Computed values

Calculations on SrCeI4 (C2/c) with r2SCAN+U yield an elastic tensor component C44 of 10.6 GPa, an elastic tensor component C55 of 13.3 GPa, an elastic tensor component C66 of 6.6 GPa, an elastic tensor component C15 of 1.6 GPa, an elastic tensor component C25 of 2.0 GPa and an elastic tensor component C35 of 0.0 GPa. With MS2, we obtain for rock-salt NbC (Fm-3m) an a-axis length of 4.467 angstrom. When NbC (Fm-3m) is measured, a = 4.5 Å (fcc). With r²SCAN, we obtain for Sr3Mg5Zn6 (Immm) a Sr 4d PDOS at E_F (states/eV/Sr atom) of 0.90 and a Zn 3d PDOS at E_F (states/eV/Zn atom) of 0.006. With r²SCAN, we obtain for LaNi5Si3 (Cmcm) an elastic tensor component C44 of 39.7 GPa, an elastic tensor component C55 of 98.4 GPa and an elastic tensor component C66 of 80.6 GPa. With LDA, we obtain for InGaCl6 (C2) an E_f of -1.31 eV/atom. With PBEsol, we obtain for LiY2RuO6 (P21/c) (remark: not the ground state) a magnetic moment of 0.30 μB per atom. With r2SCAN+rVV10, we obtain for Ba2TiSe4 (I4/mmm) a volume of 28.6 Å^3/atom. With r2SCAN+rVV10, we obtain for a-Si0.761B0.239:H (12 at.% H, mass density 2.285 g cm⁻³) (remark: a learned potential made the glass) a harmonic lattice specific heat C_V at 500 K of 0.986 J/g·K and a harmonic lattice specific heat C_V at 600 K of 1.03 J/g·K. With AM05, we obtain for cubic diamond (carbon) (-1.5% uniaxial strain along [110]) an energy difference ΔE with respect to the unstrained lattice of 4.887 meV/atom and a σ_uniaxial (tensile > 0) of -18.37 GPa. Calculations on La2Rh4GaP3 (P-4m2) with r²SCAN yield a CIELAB lightness L* of 72, a redness (a*) of 8, a b* value of 0.00 and a colour coordinate C* (CIELAB) of 8. With r²SCAN, we obtain for YSc2Ag2 (Cmcm) a CIELAB lightness L* of 74, a redness (a*) of 2, a b* value of 3 and a colour coordinate C* (CIELAB) of 3. With r²SCAN, we obtain for Ba3Pd2Ag (R-3c) an imaginary part of the interband dielectric function at 3 eV of 7.6 and an imaginary part of the interband dielectric function at 5 eV of 3.1. Calculations on Ca4PCl5 (C2/m) with r2SCAN+rVV10 yield an electron effective mass along [010] of 0.34 m_0, a c-axis electron effective mass of 0.44 m_0 and an electron effective mass m* parallel to the reciprocal axis a* of 11 m_0. With PBEsol, we obtain for K2FeGe3Se8 (P2_1) an a-axis length of 7.392 angstrom, a b lattice parameter of 12.136 angstrom, a lattice constant c of 17.434 angstrom and an interaxial angle β of 95.85 °. Calculations on Co3Ni2Ga3 (Pm) with r²SCAN yield an average Co Bader charge of -0.05 e, an average Ni Bader charge of -0.34 e and an average Ga Bader charge of 0.27 e. Calculations on BaIr4Sn6 (I-42m) with r²SCAN yield an E_f of -0.42 eV/atom. With r2SCAN with HSE06 band edges, we obtain for Be on B's site in Sr6CaZr(BO3)6 (R-3) (in the growth that favours it most) a ΔE_f(q = +1) with the Fermi energy at the VBM of 1.10 eV, a ΔE_f(q = 0) with the Fermi energy at the VBM of 2.40 eV and a ΔE_f(q = -1) with the Fermi energy at the VBM of 3.82 eV. With DD-RSH-CAM, we obtain for the S vacancy in SbS2 (C2/m) (site 4i at 0.42 0 0.45) a (0/-2) defect level above the top of the valence band of 1.23 eV and a (0/-2) defect level below the bottom of the conduction band of 0.50 eV. Calculations on Ca4AgAu2 (Cm) with r²SCAN yield an average Ca Bader charge of 1.32 e, an average Ag Bader charge of -1.60 e and an average Au Bader charge of -1.84 e. Calculations on a substitutional Al dopant in hexagonal diamond elemental silicon with r2SCAN with HSE06 band edges yield a (0/-1) defect level above the top of the valence band of 0.04 eV and a (0/-1) defect level below the bottom of the conduction band of 0.93 eV. In experiments on Si (Fd-3m), the defect level above the valence band is 67 meV, or 0.067 eV (single crystal, for Al, shallow acceptor). In experiments on Si (diamond, Fd-3m), the defect level above the valence band is 0.067 eV (single crystal, for Al, acceptor). With r2SCAN+rVV10, we obtain for Nb2PtSe4S2 (C2/m) an elastic tensor component C44 of 22.3 GPa, an elastic tensor component C55 of 15.9 GPa, an elastic tensor component C66 of 12.2 GPa, an elastic tensor component C15 of 5.0 GPa, an elastic tensor component C25 of 2.3 GPa and an elastic tensor component C35 of 12.9 GPa. With LDA, we obtain for a vanadium substitutional on Hf in hafnium pentatelluride (HfTe5) (Cmcm) (1 in 6) a net spin magnetization integrated over the cell of 0.980 Bohr magnetons and a maximum spin magnetic moment on a single atom of 1.122 Bohr magnetons. Calculations on Ba2DyAg5S6 (C2/m) with r²SCAN yield a hole mass along the b-axis of 0.60 m_0, a hole effective mass at 24° from [10−1] of 1.3 m_0 and a hole effective mass at 11° from [101] of 2.5 m_0. Calculations on a Nb substitutional on Si in a-Si2N2O (mean over sites) with HSE06 (remark: this method failed its lab check in oxides; a learned potential made the glass) yield a (+1/0) defect level above the top of the valence band of 1.91 eV, a (+1/0) defect level below the bottom of the conduction band of 2.78 eV, a (0/-1) defect level above the top of the valence band of 2.93 eV and a (0/-1) defect level below the bottom of the conduction band of 1.75 eV. With HSE06, we obtain for the (10-10) surface of layered LiMoO2 (R-3m) (6.4 Å film) a calculated energy band gap of 0.00 eV. With r2SCAN+rVV10 and r2SCAN, we obtain for BaAsSe3 (P2_1/c) an electron Fröhlich coupling constant of 2.77, a polaron binding energy E_pol (electron) of 47 meV, a hole Fröhlich parameter α_h of 2.19, a binding energy E_pol of a hole polaron of 36 meV and a m* (hole polaron) of 2.3 m_0. With r²SCAN, we obtain for La2Ni3 (Cmcm) a volume of 20.6 Å^3/atom. In experiments on La2Ni3 (Cmce), the volume is 19.68 Å³/atom (diffraction). With r2SCAN+U, we obtain for MgFe2SbO6 (P1) a closest Sb–O contact distance of 1.97 angstrom, a closest Fe–O contact distance of 1.98 angstrom and a closest Mg–O contact distance of 2.02 angstrom. With r²SCAN, we obtain for Dy2O2(CN2) (P-3m1) (at 600 K) a κ_L along a in a single 100 nm grain of 4.0 W m⁻¹ K⁻¹, a phonon thermal conductivity in the b direction inside one 100 nm grain of 4.0 W m⁻¹ K⁻¹ and a lattice thermal conductivity along the c axis within a single 100 nm grain of 2.5 W m⁻¹ K⁻¹. Calculations on magnesium hydroxide fluoride (Mg(OH)F) (Pnma) with r²SCAN yield a maximum phonon frequency of 3830 cm-1, a highest long-wavelength LO phonon frequency ω_LO of 3830 cm-1, an average phonon frequency of 688 cm-1, a Debye temp. (from avg. phonon frequency) of 1319 K, a largest gap in the vibrational density of states (VDOS) of 2879 cm-1 and a ZPE of 127.9 meV/atom. Calculations on Tl2AlF5 (Cmcm) with GW (G0W0 from r2SCAN) yield a quasiparticle renormalization factor Z at the VBM of 0.82, a quasiparticle weight at the conduction band minimum of 0.87 and a calculated E_g^SOC of 6.79 eV. With r²SCAN, we obtain for SrNiIrSn2 (P4/nmm) a calculated energy band gap of 0.00 eV.